DFT results

YBi2O4Cl [P4/mmm], holes; r2SCAN + spin-orbit coupling; thermopower at 900 K for a doping level of 1e+18 cm⁻³: 755 uV/K; thermopower at 900 K for a doping level of 1e+19 cm⁻³: 557 uV/K; thermopower at 900 K for a doping level of 1e+20 cm⁻³: 361 uV/K; thermopower at 900 K for a doping level of 1e+21 cm⁻³: 182 uV/K
film of monoclinic niobium pentoxide (100) on rhombohedral iridium trifluoride (01-12); r2SCAN+rVV10 with HSE06 band edges; Ev(Nb2O5) - Ev(IrF3): -2.16 eV; Ec(Nb2O5) - Ec(IrF3): -1.28 eV
GaAu5Ag4 [P-1]; DFT-r2SCAN; elastic stiffness constant C24: -4.7 GPa; elastic stiffness constant C25: 3.6 GPa; elastic stiffness constant C26: 14.6 GPa; elastic stiffness constant C34: -7.9 GPa; elastic stiffness constant C35: -12.2 GPa; elastic stiffness constant C36: 0.6 GPa
Ba3P6O6N8 [P-3]; DFT-HSE06; calculated Eg (direct): 6.13 eV; calculated band gap in the presence of spin-orbit coupling: 6.02 eV
MgNaAs [P4/nmm]; DFT-HSE06; calculated VBM–CBM gap: 1.86 eV
Au5Tl [Cmmm]; DFT-HSE06; mean atomic volume: 18.7 Å3/atom
Nb3Ga/cadmium sulfide (0001) Schottky junction; DFT-r2SCAN; specific interfacial energy: -0.34 J m⁻²
Ni20Zr6P13 [P-6]; r2SCAN+rVV10; DFT (r2SCAN+rVV10) work of adhesion to the zinc (0001) surface: 2.36 J m⁻²
In3Cu8Zr [R3m]; DFT-r2SCAN; CIELAB lightness L*: 85; a* value: 0.00; CIE b*: 5; C* (CIELAB color): 5
amorphous LaAlTaOx (La:Al:Ta = 55:40:5); DFT-r2SCAN (remark: a learned potential made the glass); static dielectric constant: 19.403
Hf5Te4 [I4/m], platinum incorporated on the hafnium sublattice (12-fold site), dopant: Pt, 6.67%; DFT-HSE06; density of states N(E) averaged over approximately EF ± 0.4 eV: 0.435 states/eV per atom
BaCu2P2O8 [P-1]; r2SCAN+U; formation energy: -2.27 eV atom⁻¹
hexagonal Cr2N, uniaxial strain ∥ [1-100]: +3%, transverse dimensions constant; r2SCAN-L; density of states N(E) averaged over approximately EF ± 0.2 eV: 1.111 states/eV per atom; elastic strain energy: 11.65 meV per atom; longitudinal stress in uniaxial tension (+) or compression (−): 13.10 GPa
Sc6BiAs2Te3 [C2/m]; DFT-r2SCAN; (ρλ)_max (worst transport axis): 54.9 ×10⁻¹⁶ Ω m²
Zr32C31 [Pm-3m], (100) surface; DFT-r2SCAN (remark: on the Zr8C7 side of (100), next to Zr); E_ads(dissociated H2, adjacent fragments, r2SCAN): -1.43 eV
Ca7Sb3O2 [I4/mmm]; r2SCAN+rVV10; density: 3.93 g/cm³; formation energy with respect to competing phases: 50 meV per atom; E_coh per atom: 4.33 eV atom⁻¹; D(EF): 0.29 per eV per atom
Ca3Y3AsP2S3 [Cm]; DFT-PBEsol; formation energy: -1.85 eV atom⁻¹
InMg5Ba6 [Immm]; DFT-r2SCAN; imaginary dielectric function ε2 (interband only) at 0.5 eV: 57; imaginary dielectric function ε2 (interband only) at 0.75 eV: 33; imaginary dielectric function ε2 (interband only) at 1 eV: 19; imaginary dielectric function ε2 (interband only) at 1.25 eV: 12; imaginary dielectric function ε2 (interband only) at 1.5 eV: 12; imaginary dielectric function ε2 (interband only) at 2 eV: 14
GaNi2Co [P4/mmm]; DFT-PBEsol; second-order elastic constant C12: 194.6 GPa; second-order elastic constant C13: 175.6 GPa; second-order elastic constant C33: 287.7 GPa; second-order elastic constant C44: 126.1 GPa; maximum site-projected spin moment: 1.231 Bohr magnetons; ν_VRH: 0.334
AcKCs2Br6 [P2_1/c]; r2SCAN+rVV10; VBM-referenced center of mass of the occupied Ac 5f partial DOS: -0.39 eV; bromine 4p occupation number per atom: 5.6; VBM-referenced center of mass of the occupied Br 4p partial DOS: -0.58 eV
Co2Sr3O6 [C2/c]; r2SCAN+U; total magnetic moment per atom: 0.00 μB/atom; vs experimental value: Co2Sr3O6 (R-3c): saturation moment per atom 0.4091 μB (powder, in a saturating field, SQUID magnetometry)
BaHf4(PO4)6 [R-3]; DFT-r2SCAN; electron density-of-states effective mass: 3.1 m_e; effective DOS Nc (T = 300 K): 1.4e+20 cm^-3; energy separation to the next conduction band: 0.14 eV; hole mass: 21 m_e; valence-band density-of-states effective mass: 20 m_e; VB effective density of states at 300 K: 2.2e+21 cm^-3
TbSF [P4/nmm], Mg on Tb's site; r2SCAN with HSE06 band edges (remark: further charges may be stable); number of unpaired spins in the 0 charge state (4f electrons not counted): 1; number of unpaired spins in the -1 charge state (4f electrons not counted): 0.00
CoMgP4O12 [C2/c], 600 K; r2SCAN+U; third-order force as a percentage of the second-order force for classical thermal displacements: 18